Simulation summary

We ran r2SCAN+rVV10 on orthorhombic GdNaCs2Sb2 (Ibam) and found that its effective mass of electrons is 2.10 mₑ.
We ran r2SCAN+rVV10 on triclinic C16H15ClN2O6 (P-1) and found that its C–Cl nearest-neighbor distance is 1.73 angstrom.
We ran r²SCAN on monoclinic Al2CoSi2 (C2/m) and found that its N(EF) is 0.26 per eV per atom.
We ran PBEsol against the same mixture relaxed again on BaIrSi3 (I4mm) (compare: mixture) and found that its PBEsol decomposition energy ΔE_decomp (compound minus competing-phase mixture) is -24 meV atom⁻¹.
When Cu2ZnO4 (I41/a) is calculated with r²SCAN, the formation energy relative to the convex hull is 71 meV atom⁻¹, the cohesive energy (E_coh) is 3.81 eV atom⁻¹ and the ρ_calc is 6.30 g cm⁻³.
We ran PET-OMAD-S+D3(BJ) (machine-learned potential) on monoclinic Sn2LiI5 (C2) (+1% axial strain in the [100] direction) and found that its strain energy per atom is 0.247 meV atom⁻¹ and its uniaxial stress (tension positive) is 0.229 GPa.
When cubic NiMo3 (Pm-3n) is calculated with MACE-MPA-0 (machine-learned potential), the min. optical phonon freq. at Γ (imag. as negative) is 89.06 1/cm.
When tetragonal Ir3RuSc2Si4 (P-4m2) is calculated with r²SCAN, the modulus of rigidity (G) is 41.4 GPa, the elastic modulus (E) is 116 GPa, the Poisson's ratio is 0.40, the ρ_calc is 9.24 g cm⁻³, the bulk modulus −V(∂P/∂V) is 196 GPa and the universal anisotropy is 0.58.
When LaY2Sn7 (Cmmm) is calculated with r²SCAN, the C11 is 106 GPa, the C12 is 34.0 GPa, the C13 is 58.1 GPa, the C22 is 93.2 GPa, the C23 is 36.1 GPa and the C33 is 98.9 GPa.
We ran r²SCAN on CoNiSi4 (P4/mmm) (at 300 K) (remark: metallic, and in good metals electrons carry most of the heat; the lattice part leaves out scattering by electrons, so may be too high) and found that its κe (Wiedemann–Franz, 300 K) is 120 W/(m·K), its phonon thermal conductivity is 38 W/(m·K), its isotopically pure κph is 40 W/(m·K), its phonon thermal conductivity κph in grains of size 100 nm is 24 W/(m·K), its thermal diffusivity of the lattice is 14 mm²/s, its volumetric heat capacity at constant volume is 2.73 MJ/(m³ K) and its specific-heat-weighted anharmonic phonon linewidth in percent of frequency is 0.42.
We ran r²SCAN on orthorhombic Sn2Ni4Sc3Si2 (Immm) and found that its R(450 nm) is 50 %, its R(550 nm) is 53 %, its R(633 nm) is 48 % and its R(650 nm) is 48 %.
When tetragonal InMo3 (P4/mmm) is calculated with GGA-PBEsol, the min. optical phonon freq. at Γ (imag. as negative) is 120.5 1/cm.
When monoclinic Ir2AlSr6O12 (C2/m) (for T = 600 K) is calculated with r²SCAN, the median mean free path (MFP) of heat-conducting phonons is 16 nm, the median group velocity of heat-carrying phonons is 3.1 km s⁻¹ and the median phonon lifetime (heat-carrying modes) is 4.1 ps.
When the point defect Se_{i} in olivine-type Ca2SiSe4 (under the most favorable growth conditions for the defect) is calculated with r2SCAN+rVV10 with HSE06 band edges, the E_form (EF at midgap) is 0.91 eV.
We ran r2SCAN with HSE06 band edges on the point defect H_{i} in rhombohedral MgCN2 (R-3m) (under the most favorable growth conditions for the defect) and found that its E_form (EF at midgap) is 2.61 eV.
When SrAgZnGe2 (I-4m2) is calculated with r²SCAN, the absorption cross section per unit volume of a small sphere in water from 400 to 700 nm is 12 μm²/μm³ and the absorption cross section per unit volume of a small sphere in water from 700 to 1350 nm is 9.1 μm²/μm³.
We ran r2SCAN+rVV10 on monoclinic C13H13NO2S (P21) and found that its compression modulus is 12 GPa.
We ran r2SCAN+rVV10 on amorphous Si36Al35Y29 oxide (remark: a learned potential made the glass) and found that its harmonic heat capacity at 500 K is 0.771 J/(g K) and its harmonic heat capacity at 600 K is 0.811 J/(g K).
We ran HSE06 with r2SCAN's spin-orbit shift on a HfSe3/MoTeS heterobilayer and found that its theoretical band gap of the bottom layer is 1.49 eV and its theoretical band gap of the top layer is 1.05 eV.
When orthorhombic Ir2AlBa5O11 (Pnma) is calculated with HSE, the largest sphere-integrated Ir moment magnitude is 0.59 μ_B and the largest sphere-integrated O moment magnitude is 0.15 μ_B.
When orthorhombic Mg2BO3F (Pnma) is calculated with r²SCAN, the volume is 9.7 Å^3/atom. When Mg2BO3F (Pnma) is measured, the volume is 9.69 Å³/atom (diffraction).
We ran N12 on tetragonal CoRhCaP2 (I-4m2) ((100) plane strained biaxially by +1.5%, remaining dimensions unchanged) and found that its magnetization M is 0.14 μ_B/atom.
When trigonal Cs2TeO3 (P321) is calculated with r2SCAN+rVV10, the effective mass of electrons is 1.60 mₑ.
When tetragonal Al2Zn5S8 (I-4m2) (for T = 600 K) is calculated with r²SCAN, the median mean free path (MFP) of heat-conducting phonons is 77 nm, the median group velocity of heat-carrying phonons is 3.0 km s⁻¹ and the median phonon lifetime (heat-carrying modes) is 22 ps.